When BeHgZnTe3 in P3m1 is calculated with PET-OMAD-S (machine-learned potential) (remark: without LO-TO splitting), the highest zone-center phonon is 464 cm-1.

When ordered Si0.5Sn0.5 in P63mc, no. 186 (+1.5% biaxial strain in the (0001) plane) is calculated with GGA-PBEsol (remark: without LO-TO splitting), the highest zone-center phonon is 333 cm-1.

When tetragonal double perovskite Ba2YTaO6 is calculated with r2SCANh, the formation energy is -3.49 eV/atom.

When cubic ZnTe is calculated with LDA, the volume is 27.3 Å³/atom. As measured, ZnTe (F-43m) has a volume of 28.08 Å³/atom (diffraction).

When LiLa2RuO6 in R-3, no. 148 is calculated with r2SCAN+rVV10, the largest atomic moment is 1.54 μB, the magnetisation is 0.00 T and the lead of parallel spins over the best other order is -29 meV per magnetic atom. When LiLa2RuO6 (P21/c) is measured, the ordered moment is 2.2 μB (for Ru, give or take 0.2, by neutron diffraction).

When Cu(NO3)2 in C2/c is calculated with r2SCAN+rVV10, the density is 2.50 g/cm³, the energy above competing phases is 41 meV/atom and the cohesive energy is 3.80 eV/atom.

When L12 YPt3 is calculated with GGA-PBEsol, the formation energy is -0.99 eV/atom. Experimentally, it has a formation enthalpy of -347.6 kJ/mol (direct synthesis calorimetry).

When LiSrPo3 in Cmcm is calculated with r2SCAN+rVV10, the least plasma energy over polarisations is 0.06 eV, the share of sunlight that a flat surface absorbs is 39 %, the plasmonic quality −ε1/ε2 at 555 nm is 2.78, the reflectance at 555 nm is 69 %, the transmittance of daylight through a film 10 nm thick is 89 % and the contrast of the reflectance between polarisations at 555 nm is 68 points.

When LiSrSb in P63/mmc, no. 194 is calculated with r2SCAN+rVV10, the static dielectric constant is 20.3.

We ran GGA-PBEsol on InAl2N3 in P3m1 and found that its lattice constant a is 3.227 Å, its lattice constant c is 8.011 Å, its density is 4.844 g/cm³, its mean distance to the nearest neighbour is 1.922 Å, its shortest distance from N to its first shell of neighbours is 1.861 Å and its longest distance from N to its first shell of neighbours is 2.167 Å.

We ran GGA-PBEsol on PdZnF6 in R-3 (remark: doubtful) and found that its mean linear thermal expansion coefficient at 300 K is 18.54 10⁻⁶/K.

When Hg2GeTe4 in I-4, no. 82 is calculated with r2SCAN+rVV10, the volume is 32.6 Å³/atom.